Computed values

HSE06+D3 predicts that orthorhombic PO2 (space group Pnma, No. 62) has a calculated band gap of 6.77 eV.
DFT (r2SCAN) predicts that tetragonal Pb4CdSe2Te3 (space group I4mm, No. 107) has a cell volume per atom of 31.5 A^3/atom.
DFT (r2SCAN) predicts that Er3Si5 on Si(001), with segregated Zr has an interfacial energy per unit area (γ_int) of 0.57 J/m^2.
SG4 gives MgAsTe (space group Pmn21) (remark: doubtful: it relaxed to a cell whose proportions differ from the given one's by over 8%) a density of states within about 0.2 eV of the Fermi energy of 0.252 states/eV per atom.
DFT (r2SCAN) gives cubic Ca6Sn2NH (space group Fm-3m, No. 225) a net spin moment of 0.00 μB per atom.
DFT (PBEsol) gives hexagonal TiWC2 (space group P63/mmc, No. 194) a calculated band gap of 0.00 eV.
r2SCAN+rVV10 predicts that triclinic C11H8CdClN3S (space group P-1, No. 2) has a NN C–H separation of 1.08 Å, a NN C–N separation of 1.17 Å, a NN C–S separation of 1.63 Å, a NN Cd–N separation of 2.30 Å and a NN Cd–Cl separation of 2.57 Å.
SOGGA predicts that monoclinic Ta4Mo (space group C2/m, No. 12) has a density of states within about 0.2 eV of the Fermi energy of 1.017 states/eV per atom.
AM05 gives cubic CaLu2O4 (space group Fd-3m, No. 227) a B_0 of 122 GPa.
DFT (r2SCAN) gives beta-HgS (-3.6% uniaxial strain along [111]) a cell volume per atom of 25.8 A^3/atom. As measured, unstrained HgS (F-43m) has a volume of 25.05 Å³/atom (diffraction).
hybrid DFT (HSE06) gives trigonal Ba6N3I2Cl (space group P-3m1, No. 164) a calculated E_g^dir of 1.91 eV, a calculated E_g^SOC of 1.90 eV and a calculated smallest direct gap including spin–orbit coupling (SOC) of 1.90 eV.
DFT (PBEsol) gives rhombohedral Zr4CN3 (space group R-3m, No. 166) (+4.5% shear strain between [0001] and [1-100]) a density of states within about 0.2 eV of the Fermi energy of 0.291 states/eV per atom, a strain energy per atom of 14.32 meV/atom and a shearing stress of 8.467 GPa.
r2SCAN+rVV10 with HSE06 band edges gives the F_Se defect in orthorhombic Ga5As3Se3 (space group Pmm2, No. 25) (site 1b at 0 0.5 0.76, in the growth that favours it most) a formation energy with the Fermi level at midgap of 0.91 eV.
DFT (r2SCAN) predicts that trigonal LaAlTeO6 (space group P-31c, No. 163) has a wavenumber of the most intense infrared band of 525 cm-1, a band strength A of the most intense IR absorption of 2311 km/mol, a total IR intensity of 6962 km/mol and a highest polar LO phonon frequency of 779 cm-1.
rVV10 predicts that delta-GaSe (space group P63mc) (+1% uniaxial strain along [1-100]) has a lowest zone-center optical phonon frequency (negative if imaginary) of 12.03 cm-1.
OFR2 gives trigonal Ir2Rh3Ag (space group P3m1, No. 156) a cell volume per atom of 14.3 A^3/atom.
DFT (r2SCAN) gives monoclinic Ba5LaPt4 (space group C2/m, No. 12) an imaginary part of the interband dielectric function at 3 eV of 7.6 and an imaginary part of the interband dielectric function at 5 eV of 5.6.
r2SCAN+rVV10 gives orthorhombic NiSi(001) deposited on trigonal CaMg2Bi2(10-11) (remark: this method failed a lab check: work of separation) an interfacial work of separation of 1.12 J/m^2.
r2SCAN+rVV10 predicts that tetragonal LiOH(001) deposited on orthorhombic ScAlN2(010) [wurtzite (10-10)] has an interfacial work of separation of 1.94 J/m^2, a shortest distance across the interface of 1.03 Å and an interface dipole of -0.289 eV.
DFT (r2SCAN) predicts that amorphous Fe74Zr17C9 (remark: a learned potential made the glass) has a specific heat capacity in the harmonic approximation at 500 K of 0.414 J g⁻¹ K⁻¹ and a specific heat capacity in the harmonic approximation at 600 K of 0.419 J g⁻¹ K⁻¹.
rMS-RPBEl gives orthorhombic Sc3SeS2 (space group Immm, No. 71) a calculated band gap of 0.00 eV.
DFT (PBEsol) predicts that tetragonal RuO2 (space group P42/mnm, No. 136) has a unit-cell parameter a of 4.461 Å and a unit cell dimension c of 3.088 Å. Experimentally, it has a = 4.51, c = 3.11 Å (tetragonal).
DFT (r2SCAN) predicts that rhombohedral Li4Mn3VS8 (space group R-3m, No. 166) has a volume magnetization μ_0M of 0.63 T and a spin polarization at the Fermi level of 100 %.
MACE-MPA-0 (machine-learned potential) gives monoclinic Mg5HgO6 (space group C2/m, No. 12) a G_VRH of 74.10 GPa, an isotropic Young's modulus in the Voigt–Reuss–Hill (VRH) scheme of 188.9 GPa, a ν (Hill average) of 0.275, a polycrystalline longitudinal elastic wave velocity v_l of 6.587 km/s, a transverse elastic wave velocity in the polycrystal of 3.672 km/s and a Debye temperature from elastic constants of 555.4 K.
DFT (r2SCAN) gives orthorhombic BaSrCuSi3 (space group Fmmm, No. 69) a reflectance (λ = 450 nm) of 40 %, a reflectance (λ = 550 nm) of 40 %, a reflectance (λ = 633 nm) of 35 % and a reflectance (λ = 650 nm) of 35 %.
BEEF-vdW gives Sr2Cu2BiSb (space group P-4m2) a density of states within about 0.4 eV of the Fermi energy of 0.073 states/eV per atom.
DFT (r2SCAN) predicts that orthorhombic Sc3O2F5 (space group Pnma, No. 62) has an occupation n_3d per Sc atom of 1.1, a Sc 3d-band center vs. VBM (occupied states) of -2.90 eV, an occupation n_2p per O atom of 4.9, an O 2p-band center vs. VBM (occupied states) of -1.29 eV, an occupation n_2p per F atom of 5.6 and a F 2p-band center vs. VBM (occupied states) of -3.39 eV.
DFT (r2SCAN) gives tetragonal Sr2CaPd4As3 (space group P-4m2, No. 115) an imaginary part of the interband dielectric function at 3 eV of 12 and an imaginary part of the interband dielectric function at 5 eV of 5.8.
r2SCAN+rVV10 with HSE06 band edges predicts that the N_O defect in tetragonal PrOBr (space group P4/nmm, No. 129) has a N_unpaired (q = +2) of 1, a N_unpaired (q = 0) of 1 and a N_unpaired (q = -1) of 0.00.
DFT (r2SCAN) predicts that orthorhombic YRhSi (space group Pnma, No. 62) has a plasma frequency along the a axis of 2.5 eV, a b-axis plasma energy of 3.5 eV and a Drude plasma energy ħω_p in the c direction of 2.8 eV.
r2SCAN+rVV10 predicts that tetragonal CsTlTe2 (space group I4/mcm, No. 140) has an occupation n_5p per Cs atom of 6.0, a Cs 5p-band center vs. VBM (occupied states) of -8.26 eV, an occupation n_6s per Tl atom of 1.3, a Tl 6s-band center vs. VBM (occupied states) of -6.03 eV, an occupation n_6p per Tl atom of 1.6 and an occupation n_5s per Te atom of 1.8.
r2SCAN with spin–orbit coupling gives Fr4HgAs2 (space group R-3m) a hole-band spin splitting of 0.00 meV, a valence-band linear Rashba/Dresselhaus spin-splitting coefficient of 0.00 eV Å, a spin splitting of the conduction band of 0.00 meV and a spin-splitting parameter α of the conduction band of 0.00 eV Å.